DFT results

According to MACE-MPA-0 (machine-learned potential), PdNi5B2 [Immm] has a volume of 10 Å³ per atom.
At the r²SCAN level, CuAg12In3 [P4/mmm] shows a mean Bader charge (Cu) of 0.11 e, a mean Bader charge (Ag) of -0.12 e and a mean Bader charge (In) of 0.44 e.
According to r2SCAN+rVV10, C2H10Li2N2O8S2 [C2/c] has a bulk over shear modulus of 1.95, a longitudinal sound speed of 5.47 km/s, a transverse sound speed of 3.02 km/s, a mean sound speed of 3.36 km/s, a Debye temperature of 492 K and a minimum lattice thermal conductivity of 1.5 W/(m K).
According to r²SCAN, Rh5ZnIn4 [P4/mmm] has a bulk modulus of 177 GPa.
At the r²SCAN level, two-layer pseudowollastonite (CaSiO3) (+2.4% uniaxial strain along [001], other dimensions held) shows an energy relative to the unstrained cell of 3.972 meV/atom and a uniaxial stress, positive in tension of 3.945 GPa.
At the HSE06 level, BaHgSn [P63/mmc] shows a calculated band gap with spin-orbit coupling of 0.00 eV.
According to r²SCAN, Y6Ag16Al7 [Fm-3m] has an electrons outside the atoms per formula unit of 0.03.
According to r²SCAN, Ba2Sn [Fm-3m] has a mean Bader basin volume (Ba) of 37.3 Å³ and a mean Bader basin volume (Sn) of 74.9 Å³.
At the r²SCAN level, clinopyroxene-type LiVO3 shows a calculated least direct gap of 3.54 eV. In experiments on it, the band gap is 3.1 eV (powder, 295 K, diffuse reflectance).
At the r2SCAN+rVV10 with HSE06 band edges level, monoclinic SrNb2O6(101) deposited on orthorhombic GeS(100) shows a valence offset (film less substrate) of -3.00 eV and a conduction offset (film less substrate) of -0.18 eV.
At the HSE06 level, the Be_Ga-Va_Ga complex in zinc-blende GaSb [F-43m] (remark: Be_Ga–v_Ga can rearrange into a lower defect) shows a net spin moment (charge -3) of 1 μB.
According to r²SCAN, TiAu4Zn5 [P4/mmm] has a shear modulus of 32.6 GPa, a Young's modulus of 90.4 GPa, a Poisson ratio of 0.38, a density of 12.4 g/cm³, a hydrostatic bulk modulus of 131 GPa and a universal anisotropy index of 3.0.
According to HSE06 with spin–orbit coupling, Ga2Te5 [I4/m] has a undoped conductivity over relaxation time (900 K) of 0.0031 ×10¹⁸ per Ω m s.
At the r2SCAN+rVV10 level, CsAgTeS3 [P21/c] (at 300 K) shows a frequency below which heat is carried (50%) of 23 cm-1 and a frequency below which heat is carried (90%) of 65 cm-1.
According to r2SCAN shifted to the HSE06 gap, Na8Si7O18 [R-3m] has an onset of direct absorption at 1 per μm of 6.71 eV, a calculated onset above band gap of 0.21 eV, an onset of direct absorption at 10 per μm of 8.20 eV, a direct absorption at 589 nm of 0.00 per μm and an efficiency of an ideal solar cell 0.5 μm thick by direct absorption of 0.0 %.
According to GGA-PBEsol, BaIrAs2 [R-3m] has a density of states within about 0.2 eV of the Fermi level of 0.439 states/eV per atom, a mean Fermi velocity of 5.446 10⁵ m/s, a shear modulus (Hill average) of 43.85 GPa, a Young's modulus (Hill average) of 112.8 GPa, an elastic constant C11 of 175.3 GPa and an elastic constant C12 of 56.19 GPa.
At the perturbation theory (r2SCAN) level, CaZrN2 [R-3m] shows an electronic permittivity, as AMSET was given it of 8.6.
According to r2SCAN+U, Fe2Mo3O8 [Cmc21] has an electron density of states mass of 14 m_e, an effective density of conduction states at 300 K of 1.3e+21 per cm³, a distance to the next conduction band of its spin of 0.03 eV, a hole mass of 18 m_e, a hole density of states mass of 14 m_e and an effective density of valence states at 300 K of 1.4e+21 per cm³.
At the r2SCAN+rVV10 level, KNaNbCl6 [P-31c] shows an energy of formation of -1.9 eV per atom.
According to HSE06, Li2Hg2TeSe [C2/m] has a lowest optical phonon at the zone centre (negative if imaginary) of 16.47 cm⁻¹.
At the r²SCAN level, Ba2SnGeO6 [Fm-3m] shows an energy of formation of -2.4 eV per atom.
According to r2SCAN+rVV10, Sr2CaP2 [Cmc21] has a mean phonon frequency (Sr) of 103 cm-1, a mean phonon frequency (Ca) of 201 cm-1 and a mean phonon frequency (P) of 206 cm-1.
At the r²SCAN level, KTeO2Br [P21/m] shows a distance to the next valence band of 0.00 eV.
At the PET-OMat-S (machine-learned potential) level, TiRu2RhAl2 [P4mm] shows a volume of 14 Å³ per atom.
At the r²SCAN level, the point defect Va_Y[0] in YNi2B2C [I4/mmm] (Y-rich) shows a defect formation energy of 4.6 eV.
According to r²SCAN, CaLaMg10 [Pmmm] has an absorption of a small sphere in water (400 to 700 nm) of 15 μm²/μm³ and an absorption of a small sphere in water (700 to 1350 nm) of 3.8 μm²/μm³.
According to r²SCAN, BiP [C2/m] (at 0.5 GPa) has a volume of 29 Å³ per atom.
According to r²SCAN, LaAuZnGe2 [I-4m2] has a states at the Fermi level per eV per atom of its element (La 5d) of 0.36, a states at the Fermi level per eV per atom of its element (La 4f) of 0.14, a states at the Fermi level per eV per atom of its element (Au 5d) of 0.066, a states at the Fermi level per eV per atom of its element (Zn 3d) of 0.008, a states at the Fermi level per eV per atom of its element (Ge 4s) of 0.031 and a states at the Fermi level per eV per atom of its element (Ge 4p) of 0.18.
According to r2SCAN shifted to the HSE06 gap with spin–orbit coupling, Y2Te3 [C2/m] has a calculated onset above band gap of 1.09 eV, an onset of direct absorption at 10 per μm of 2.20 eV, a direct absorption at 589 nm of 4.6 per μm and an efficiency of an ideal solar cell 0.5 μm thick by direct absorption of 8.4 %.
At the PBEsol with spin–orbit coupling level, A15 Mo3Os [Pm-3n] shows a superconducting temperature at other mu star (0.10) of 18 K and a superconducting temperature at other mu star (0.16) of 14 K.
At the HSE06 level, Cr3TeI6Cl [P3m1] shows a calculated band gap of 1.6 eV.
At the HSE06 level, Sr2AgAuAs2 [P-6m2] shows a calculated band gap with spin-orbit coupling of 0.00 eV.